Iodine
First electron affinity: 295 kJ/mol

Indium
First electron affinity: 37 kJ/mol

Silicon
First electron affinity: 134 kJ/mol

Cobalt
First electron affinity: 64 kJ/mol

Bismuth
First electron affinity: 91 kJ/mol

Sodium
First electron affinity: 53 kJ/mol

Beryllium
First electron affinity: no stable anion

Tantalum
First electron affinity: 32 kJ/mol

Radon
First electron affinity: no stable anion

Hafnium
First electron affinity: 17 kJ/mol